Crystal, Space group, System, Theory, Calculated E_gap [eV], lab value
NaAgMnTe2, Fdd2, -, r2SCANh, 2.45, -
thallium oxide (Tl₂O), No. 137, -, HSE06, 0.71, -
AuI₂Br, No. 2, -, r2SCAN+D4, 0.49, -
ZnSiO3, R-3c, -, GW (G0W0@PBEsol), 4.59, -
cesium tungsten selenide (CsW₃Se₉), No. 1, -, r2SCAN+rVV10, 0.00, -
cesium molybdenum selenide (Cs₂MoSe₄), No. 62, -, DD-r2SCANH with spin-orbit coupling, 2.43, -
zinc-blende GaP, F-43m, -1.2% biaxial strain in the (001) plane, PBEsol, 1.33, "unstrained GaP (zincblende, F-43m): band gap 2.3 eV (300 K)"
GeBiSb₃Te₇, No. 156, -, r2SCAN, 0.39, -
CuLu₃SiS₇, No. 173, -, r2SCANh, 2.17, -
Rb₃Lu₂As₃O₁₂, No. 5, -, r2SCAN, 4.66, -
celestite (SrSO₄), -, -, evGW0, 10.00, -
AlCu intermetallic, No. 51, -, PBEsol, 0.00, "AlCu (C2/m): band gap 0 eV (metallic, no gap)"
ThMoB4, Cmmm, -, HSE06, 0.00, -
potassium nitride (KN₃), No. 166, -, PBEsol, 4.32, -
monoclinic FeNbO4, P2/c, -, r2SCAN+U, 2.59, "optical gap 2.04 eV (monoclinic, powder, diffuse reflectance)"
strontium tin titanium oxide (Sr₂SnTiO₆), No. 225, +1.2% uniaxial strain along [110], RPBE, 3.16, -
lithium aluminum rhodium sulfide (Li₂AlRhS₄), No. 13, -, HSE06, 2.65, -
lead platinum bromide (PbPtBr₆), No. 82, -, HSE06, 2.08, -
AlSnO₄B, No. 62, -, HSE06, 3.52, "band gap 3.73 eV (powder, UV/Vis diffuse reflectance)"
Cu3AsS4, I-42m, -, HSEsol, 1.12, band gap 1.2 eV
lutetium titanium niobium oxide (LuTiNbO₆), No. 8, -, HSE06, 5.07, -
Pb₂GeS₄, No. 14, -, r2SCAN+rVV10, 1.82, "band gap 2.29 eV (α, monoclinic)"
barium titanium oxide (Ba₂TiO₄), No. 139, -, DD-r2SCANH with spin-orbit coupling, 4.00, -
sodium strontium lanthanum fluoride (NaSrLaF₆), No. 143, -, DD-r2SCANH with spin-orbit coupling, 12.60, -